Calculated properties

r2SCANh gives Cs2CdZnAu2Te4 in C222 a static k value of 11.

DFT (r2SCAN) predicts that Ra₂AsI in R3̄m, #166 (-3% uniaxial deformation along [112̄0]) has a static k value of 12.

DFT (r2SCAN) gives BaGaON in Pca21 a static k value of 26.

DFT-PBEsol gives La6MoO12 in R-3 (at 2 GPa) a static k value of 27.

HSEsol gives Rb₄LiSn₈TeBr₁₉ in P1, #1 a static k value of 33.

DFT (r2SCAN) predicts that Cs₂GeS₃ in C2/m, #12 has a static k value of 7.

DFT (r2SCAN) gives Ca₁₁Al₁₄O₃₂ in C2, #5 a static k value of 6.

r2SCAN and PBEsol+U gives NiScON in P4/mmm, #123 a static k value of 27.

DFT (r2SCAN) predicts that Cr₂ZrO₈ in Pmn2₁, #31 has a static k value of 14.

r2SCAN+U and HSE06 gives Ba₃Cr₂MoO₉ in P6₃/mmc, #194 a static k value of 19.

DFT-PBEsol gives Sr₃AsBr₃ in Pm3̄m, #221 a static k value of 11.

DFT-PBEsol predicts that Sr₂ScBiO₆ in R3̄, #148 has a static k value of 52.

r2SCAN and r2SCAN+rVV10 gives SeS in P2₁2₁2₁, #19 a static k value of 7.

r2SCAN and r2SCAN+rVV10 predicts that CsBrF in I4/mmm has a static k value of 9.

r2SCAN and r2SCAN+rVV10 predicts that KNdTe₂ in R3̄m, #166 has a static k value of 13.

DFT (r2SCAN) gives SrIn₂O₄ in C2, #5 a static k value of 11. As measured, SrIn2O4 (Pnma) has a static permittivity of 11.2 (polycrystal, infrared reflectivity).

DFT-PBEsol gives Sr₄SnPbO₈ in C2/m, #12 (at the lattice parameters of Sr₄TiSnO₈) a static k value of 23.

DFT (r2SCAN) gives In₆MoO₁₂ in R3̄, #148 a static k value of 73.

DFT (r2SCAN) predicts that GaNbO₄ in Pnc2, #30 has a static k value of 26.

r2SCAN and r2SCAN+rVV10 gives ordered ZnTe₀.₈Se₀.₂ in P3m1, #156 a static k value of 10.

r2SCAN and r2SCAN+rVV10 predicts that InSbS₄ in P2/m, #10 has a static k value of 14.

DFT (r2SCAN) gives Mg2ZnN2 in I4/mmm a static k value of 12.

DFT (r2SCAN) gives baddeleyite-type NbNO a static k value of 30.

DFT (r2SCAN) predicts that KTP-type KTiO(AsO₄) has a static k value of 18. Measurements on it find a static permittivity of 18.